## tetragonal Ti$_5$VCo$_4$ in P4/mmm
DFT-r2SCAN results
volume: 13.7 Å³ per atom

## NiGa/Si(100) contact
r2SCAN with HSE06 band edges results
remark: this method failed a lab check: a barrier's change between two nitrides or other such compounds on Si or Ge
electron barrier: 0.488 eV
hole barrier: 0.631 eV

## cubic Gd$_3$Cu$_3$Sb$_4$ in I$\bar{4}$3d
DFT-r2SCAN results
calculated band gap: 0.30 eV

## hexagonal YIr$_4$Ga$_6$ in P$\bar{6}$m2
DFT-r2SCAN results
electrons per atom (filled shells, Ga 4p): 2.0
band centre from the Fermi level (filled shells, Ga 4p): -4.17 eV

## strontium scandium gallium selenide (Sr₂ScGaSe₅) in Cmc2₁, No. 36, absolute temperature 300 K
r2SCAN+rVV10 results
frequency below which heat is carried (50%): 43 cm-1
frequency below which heat is carried (90%): 117 cm-1

## monoclinic C$_{10}$H$_{10}$Cl$_4$N$_4$Zn in C2/c
r2SCAN+rVV10 results
electron mass (along b): 1.0 m_e
electron mass (along a): 1.9 m_e

## rhombohedral NiTi(PO$_4$)$_2$ in R3
r2SCAN+U and HSE06 results
elastic constant (C11): 250 GPa
elastic constant (C12): 114 GPa
elastic constant (C13): 91.0 GPa
elastic constant (C33): 209 GPa
elastic constant (C44): 57.6 GPa
elastic constant (C14): -2.3 GPa

## tetragonal Ca$_2$RhZn$_3$Ge$_4$ in P$\bar{4}$m2
DFT-r2SCAN results
wavelength (dip in reflectance): 510 nm
reflectance (dip in reflectance): 48 %

## 4H-SiC in P6$_3$mc, vacancy–As defect pair ($\mathrm{v_{Si}}$–$\mathrm{As_{Si}}$)
DFT-r2SCAN results
remark: As_Si–v_Si(0) can rearrange into a lower defect; As_Si–v_Si can rearrange into a lower defect; v_Si can rearrange into a lower defect
binding energy (positive if they attract) (As_Si(+1) + v_Si(-1) → As_Si–v_Si(0)): 0.51 eV

## hexagonal Sc$_5$Ge$_3$ in P6$_3$/mcm
DFT-r2SCAN results
remark: metallic, and in good metals electrons carry most of the heat
electronic thermal conductivity by Wiedemann Franz at 300 K: 8.5 W/(m K)
bulk over shear modulus: 1.25
longitudinal sound speed: 6.41 km/s
transverse sound speed: 3.99 km/s
mean sound speed: 4.40 km/s
Debye temperature: 481 K
minimum lattice thermal conductivity: 1.1 W/(m K)

## InGaZnO$_4$(11$\bar{2}$0) (R3m)/TlBiS$_2$(01$\bar{1}$2) (R$\bar{3}$m) stack
r2SCAN+rVV10 results
work of separation: 0.97 J/m²
shortest distance across: 2.30 Å
interface dipole: -0.11 eV

## triclinic Cr$_4$OF$_{11}$ in P$\bar{1}$
r2SCAN+U results
energy of formation: -2.89 eV per atom

## LaNiBC in P4/nmm
DFT-r2SCAN results
plasma frequency: 2.56 eV
rms Fermi velocity: 3.71 ×10⁵ m/s
resistivity times mean free path: 33.3 ×10⁻¹⁶ Ω m²
lowest plasma frequency: 1.79 eV
highest plasma frequency: 2.86 eV
resistivity times mean free path along best axis: 27.5 ×10⁻¹⁶ Ω m²

## trigonal K$_7$Ca$_8$Bi$_8$CdCl$_{48}$ in P$\bar{3}$
DFT-r2SCAN results
density: 2.93 g/cm³
energy above competing phases: 25 meV/atom
cohesive energy: 3.35 eV/atom

## TlTh2(PO4)3 in C2/c
DFT-r2SCAN results
energy of formation: -3.01 eV per atom

## hexagonal MoP in P$\bar{6}$m2
WC results
volume: 14.3 Å³ per atom
experimental value: volume = 14.35 Å³/atom (diffraction)

## Ta$_2$O$_5$–Y$_2$O$_3$–TiO$_2$ glass (61 mol% Ta$_2$O$_5$, 29.5 mol% Y$_2$O$_3$, 9.5 mol% TiO$_2$)
r2SCAN+rVV10 results
remark: a learned potential made the glass
electronic dielectric constant: 4.15
static dielectric constant: 17.8

## monoclinic Rb$_2$AgAs$_3$Se$_6$ in P2$_1$/c, Rb vacancy defect ($\mathrm{v_{Rb}}$), at (0.08, 0.11, 0.23), Wyckoff 4e, for the growth condition that minimizes the defect's E$_f$
r2SCAN+rVV10 with HSE06 band edges results
formation energy with Fermi level in mid gap: 0.38 eV

## orthorhombic KGaCl$_4$ in Pnma
r2SCAN+rVV10 shifted to the HSE06 gap results
refractive index at long wavelengths: 1.64
electronic permittivity: 2.70
refractive index at 589 nm: 1.66
birefringence at long wavelengths: 0.010
birefringence at 589 nm: 0.010
Abbe number: 46

## Pa2Sc6C7 in Fm-3m
DFT-r2SCAN results
remark: the magnetic order is undecided
largest atomic moment: 0.13 μB
magnetisation: 0.10 T
size of the spin polarisation at Fermi level: 29 %

## orthorhombic NaHCl$_2$ in Pnnm
DFT-PBEsol results
hole mass (harmonic mean over directions): 1.360 m_e

## tetragonal YPd$_3$Si in P4mm
DFT-r2SCAN results
volume: 17.6 Å³ per atom

## tetragonal CuRh$_3$ in P4/mmm
DFT-r2SCAN results
calculated band gap: 0.00 eV

## (11$\bar{1}$)-oriented monoclinic AgAlSeS surface in Cc, top layer S, then Al, from the bulk band edges
DFT-HSE06 results
surface ionization energy: 6.67 eV

## Pt$_3$Ge(101) (I4/mcm)/BaGeO$_3$(001) (P2$_1$2$_1$2$_1$) stack
r2SCAN+rVV10 results
remark: this method failed a lab check: work of separation
work of separation: 1.16 J/m²

## Ti$_2$GeC MAX phase
isotropic Eliashberg theory in PBEsol results
superconducting temperature by isotropic Eliashberg theory: 0.0 K
experimental value: superconducting temperature = 9.8 K (electrical resistance)

## orthorhombic Rb$_2$LiPO$_4$ in Cmc2$_1$
DFT-r2SCAN results
rms displacement along one axis at 298 K (Rb): 0.132 Å
rms displacement along one axis at 298 K (Li): 0.122 Å
rms displacement along one axis at 298 K (P): 0.101 Å
rms displacement along one axis at 298 K (O): 0.128 Å

## Ruddlesden–Popper La$_2$Ag$_2$Ti$_3$O$_{10}$, conduction-band electrons
HSE06+SOC results
highest power factor over relaxation time (with a coefficient of at least 100 microvolt per K, 300 K): 4.1 ×10¹⁰ W/(m K² s)
highest power factor over relaxation time (with a coefficient of at least 100 microvolt per K, 600 K): 7.9 ×10¹⁰ W/(m K² s)
highest power factor over relaxation time (with a coefficient of at least 100 microvolt per K, 900 K): 13 ×10¹⁰ W/(m K² s)

## tetragonal Ba$_4$Co$_4$SiGe$_3$ in I4mm, (001) biaxial strain, ε = +0.5%
DFT-PBEsol results
density of states within about 0.4 eV of the Fermi level: 0.797 states/eV per atom
energy relative to the unstrained cell: 0.350 meV/atom
mean in-plane stress, positive in tension: 0.441 GPa

## orthorhombic VPdPt in Fmm2
DFT (LDA) results
remark: doubtful: it includes the strain energy of another functional's geometry
energy relative to the Pmmm order: -4.638 meV/atom

## tetragonal MgTiRh$_4$Zn$_2$ in P4/mmm
DFT-r2SCAN results
bulk modulus: 182 GPa

## orthorhombic Ca$_3$BiP in Pnma
r2SCAN shifted to the HSE06 gap+SOC results
refractive index at 589 nm (along a): 4.04
refractive index at 589 nm (along b): 4.06
refractive index at 589 nm (along c): 4.12